First-principles data

RbKYTaO5 in P4/nmm / r²SCAN / average volume per atom 16.3 Å^3/atom
CaZn3O4 in Amm2, -1% biaxial strain in the (010) plane / MACE-MPA-0+D3(BJ) (machine-learned potential) / average volume per atom 13.8 Å^3/atom
Rh2Pt5B in P3m1 / r²SCAN / average volume per atom 13.9 Å^3/atom
V2O5 in I4_1 / r²SCAN / average volume per atom 24.0 Å^3/atom; vs experimental value: V2O5 (Pmmn): volume = 12.65 Å³/atom (diffraction)